Simulation summary

formula; symmetry; measured; method; remark; net spin moment [μB per atom]
LuSbO3; P4/nmm; -; r2SCAN+rVV10; -; 0.00
copper disulfide (CuS2); R-3m, #166; -; r²SCAN; -; 0.00
Ti2TcB4; Imm2, #44; -; r²SCAN; -; 0.00
Ta4MoCN4; Amm2, #38; -; r2SCAN+rVV10; -; 0.00
AgS; Cmce, #64; -; HSEsol; -; 0.00
GdBi3O6; P21/m, #11; -; r2SCAN+rVV10; -; 0.00
BaSbF; Imm2, #44; -; rev-vdW-DF2; -; 0.00
InVO4; I41/amd; -; r²SCAN; -; 0.00
Bi2Th3O8I2; R-3m, #166; -; r2SCAN+rVV10; -; 0.00
Zr6AuBi; Pm-3, #200; -; r²SCAN; -; 0.00
PdSnF8; Imm2, #44; -; r²SCAN; -; 0.00
KSbTe2; R-3m, #166; -; r²SCAN; -; 0.00
Th2Fe8Co9; R-3m, #166; -; r²SCAN; -; 1.85
BaHgO2; R-3m, #166; -; r²SCAN; -; 0.00
K2CaC4; Pn-3m, #224; -; r²SCAN; -; 0.00
Ti7N8; Cmmm, #65; -; r²SCAN; -; 0.00
BaMnSbF; P4/nmm, #129; -; r2SCAN+rVV10; -; 0.00
spinel MnCr2S4; Fd-3m; net moment = 0.176 μB/atom (roughly, in a non-collinear structure of the Yafet–Kittel type, at 1.8 K, by SQUID magnetometry, on a single crystal); r²SCAN; -; 0.86
InNbS2; R3m, #160; -; r²SCAN; -; 0.00
Li7P5; P-43m, #215; -; LAK; -; 0.00
Sn3Ge2Br8; R-3m, #166; -; r2SCAN+rVV10; -; 0.00
Nd2SbTe3; P21/m, #11; -; r2SCAN+rVV10; 4f moments left out; 0.00
Ba(IO3)2; Pa-3; -; HSEsol; -; 0.00
BaZn; Cmcm, #63; -; GGA-PBE; -; 0.00